Within revTPSS, willemite (Zn₂SiO₄) is found to have an E_f of -2.0 eV/atom. When it is measured, the formation enthalpy is -1636.7 kJ/mol, or -2.4233 eV/atom (298 K). CsCl-type YAg (structure relaxed at the r²SCAN level) was studied in RPA, where its E_f equals -0.3 eV/atom. In experiments on it, the formation enthalpy is -53.6 kJ/mol. Within DFT (r2SCAN), TiSn₂ (I4/mcm) is found to have an E_f of -0.2 eV/atom. Within DFT (r2SCAN), MoPd5Au2 (I4/mmm) is found to have an E_f of -0.1 eV/atom.